First-principles data

Formula, Space group, System, Method, Remark, Result, expt.
cubic ordered Sn0.125Si0.875C, #216, -, GFN1-xTB (tight binding), -, min. optical phonon freq. at Γ (imag. as negative) 151.3 cm-1, -
wurtzite ZnS, P63mc, -, LDA, without LO-TO splitting, highest phonon wavenumber at q = 0 (without LO–TO splitting) 349 cm-1, "ZnS (F-43m): highest zone-centre phonon = 278 cm⁻¹ (at 16 K, by Raman scattering)"
rhombohedral Ti2WRh9 intermetallic, #160, -, r²SCAN, -, PDOS(E_F) of titanium 3d orbitals per eV per atom of Ti 0.49; PDOS(E_F) of tungsten 5d orbitals per eV per atom of W 0.47; PDOS(E_F) of rhodium 4d orbitals per eV per atom of Rh 0.58, -
orthorhombic HoPd2Ge (holmium palladium germanide), #62, -, r²SCAN, "metallic, and in good metals electrons carry most of the heat", "Pugh's ratio B/G 2.76; longitudinal wave velocity 4.32 km s⁻¹; transverse speed of sound 2.14 km s⁻¹; average acoustic velocity 2.40 km s⁻¹; θ_Debye 272 K; κ_ph,min 0.70 W/m-K", -
hexagonal LaZnSn intermetallic, #187, -, r²SCAN, -, "ε″ (interband, 3 eV) 16; ε″ (interband, 5 eV) 9.8", -
α-quartz silica, #154, -, DD-r2SCANH, -, theoretical band-gap energy 10.32 eV, "band gap = 9.0 eV (quartz, approximate)"
zircon-type hafnium silicate, -, "O interstitial (O_i), under the most favorable growth conditions for the defect", r2SCAN with HSE06 band edges, further charges may be stable, formation energy E_f of the defect with charge +1 for a Fermi level at the top of the valence band 2.88 eV; formation energy E_f of the defect with charge 0 for a Fermi level at the top of the valence band 3.82 eV; formation energy E_f of the defect with charge -1 for a Fermi level at the top of the valence band 6.96 eV; formation energy E_f of the defect with charge -2 for a Fermi level at the top of the valence band 10.10 eV, -
tetragonal Ca2MgIn5 intermetallic, #139, -, r²SCAN, -, In 5s orbital occupancy per atom 1.3; In 5s-band center vs. E_F (occupied states) -5.14 eV; In 5p orbital occupancy per atom 2.4; In 5p-band center vs. E_F (occupied states) -2.45 eV, -
orthorhombic CoSnSb (cobalt tin antimonide), #31, -, r²SCAN, -, magnetic moment 0.00 μB/atom, -
Ni (100) covered by NiGe (001), -, -, r2SCAN+rVV10, -, work of interfacial separation 3.71 J/m2; minimum distance across the interface d_min 2.27 Å; Φ(NiGe) − Φ(Ni) -0.46 eV, -
zirconium-oxygen glass (33.3 at.% Zr and 66.7 at.% O), -, "Ir atom occupying a Zr site (Ir_Zr), site-to-site average", HSE, this method failed its lab check; a learned potential made the glass, effective U for charge state 0 0.56 eV; effective U for charge state -1 1.15 eV; effective U for charge state -2 -0.09 eV, -
SrLaInSn, F-43m, -, HSE, -, min. optical phonon freq. at Γ (imag. as negative) 93.76 cm-1, -